formula, symmetry, system, functional, computed band gap [eV], observed
ScTaO4, I4_1md, start: r²SCAN, GW (G0W0 from r²SCAN), 5.20, -
Cs2FeBr6, Fm-3m, -, DFT-PBE, 0.00, -
La4Mn3O12, I4/m, -, DFT-PBEsol, 0.08, -
MgAuF7, Imma, -, DFT-HSE06, 3.62, -
TlAuS2, C2/m, -, DFT-HSE06, 0.11, -
MgGeN2, P3m1, (0001)-plane biaxial strain: +1.5%, r²SCAN+D3(BJ), 0.46, "MgGeN2 (Pna21): band gap = 4.28 eV (film, optical transmittance)"
Tl2NiF4, I4/mmm, -, DFT-HSE06, 4.43, -
2H beta-GaSe, -, -, HSE06+D3, 1.76, band gap = 1.94 eV (photoconductivity onset)
YScGaN3, P3m1, at the lattice parameters of YScInN3, B3LYP, 2.45, -
ordered InP0.5As0.5, P-4m2, -, B3LYP, 1.18, -
AlB2-type ScB2, P6/mmm, -, PBE+SOC, 0.00, "band gap = 0 eV (a metal, no gap)"
Cd2SbSe2I3, R3m, -, DFT-r2SCAN, 0.78, -